compound & space group & system & measured & functional & remark & result \\
\hline
Ca2IrCuAl & Imm2 & - & - & r²SCAN & - & calculated band gap with spin-orbit coupling 0.00 eV \\
LaPd$_7$Bi$_2$ & I4/mmm & - & - & r²SCAN & metallic, and in good metals electrons carry most of the heat & bulk over shear modulus 3.92; longitudinal sound speed 3.70 km/s; transverse sound speed 1.61 km/s; mean sound speed 1.82 km/s; Debye temperature 200 K; minimum lattice thermal conductivity 0.52 W/(m K) \\
ScVO$_4$ & Pnma & - & ScVO4 (I41/amd): optical gap = 3.49 eV (77 K, lowest band of the luminescence excitation spectrum) & r²SCAN+rVV10 & - & calculated band gap 3.6 eV \\
Mg$_4$Pt$_7$Ga$_6$ & Im$\bar{3}$m & - & - & r²SCAN & - & reflectance (450 nm) 51 %; reflectance (550 nm) 47 %; reflectance (633 nm) 54 %; reflectance (650 nm) 55 % \\
Co$_5$Li & P4/mmm & - & - & GGA-PBEsol & - & lowest optical phonon at the zone centre (negative if imaginary) 94.52 cm⁻¹ \\
MnV4Se8 & F-43m & - & - & r²SCAN and HSE06 & - & static dielectric constant 16 \\
monoclinic Na$_3$VF$_6$ & - & - & density = 3.09 g/cm³ (cryolite, powder) & r²SCAN+U & - & energy above hull 0.0 meV/atom; density 3.15 g/cm³ \\
TeS & P1 & - & - & r²SCAN and r²SCAN+rVV10 & signs depend on the cell's orientation & Pockels coefficient (r32) 1.60 pm/V; Pockels coefficient (r12) 1.55 pm/V; Pockels coefficient (r51) 0.49 pm/V; Pockels coefficient (r33) 0.44 pm/V; Pockels coefficient (r42) -0.34 pm/V; Pockels coefficient (r52) -0.09 pm/V \\
LaRhSi & Pnma & - & - & r²SCAN & - & resistivity times mean free path along worst axis 77.8 ×10⁻¹⁶ Ω m² \\
In3AlP3As & Cm & +2.4% biaxial strain in the (010) plane & - & r²SCAN & - & calculated smallest direct gap 0.984 eV \\
NaGaGeO$_4$ & I$\bar{4}$ & - & - & GGA-PBEsol & - & mean electron effective mass 0.41 m_e \\
AgAuP$_2$O$_4$ & Pm & SL with (m, n) = (2, 2) & - & HSE06+D3 & - & mean distance from Au to its 2 nearest neighbours 2.169 Å; mean distance from Ag to its 2 nearest neighbours 2.213 Å \\
MgZn(TeO$_3$)$_2$ & C2/c & - & - & r²SCAN & - & nearest neighbours (Te–O) 1.86 Å; nearest neighbours (Zn–O) 1.90 Å; nearest neighbours (Mg–O) 2.00 Å \\
CdIn$_4$Sb$_4$Se & R3m & - & - & HSE06 + spin-orbit coupling & - & hole mass in the heaviest direction 2.6 m_e; hole density of states mass 0.24 m_e; effective density of valence states at 300 K 2.9e+18 per cm³ \\
B2 TiRu & - & -4.5% [111] uniaxial strain & unstrained TiRu (B2, Pm-3m): band gap = 0 eV (a metal, no gap) & r²SCAN+SOC & - & calculated band gap 0.0 eV \\
anti-rutile Ti$_2$N & - & under biaxial strain of -2.4% in the (100) plane & - & GFN1-xTB (tight binding) & - & energy relative to the unstrained cell -85.08 meV/atom; mean in-plane stress, positive in tension 1.663 GPa \\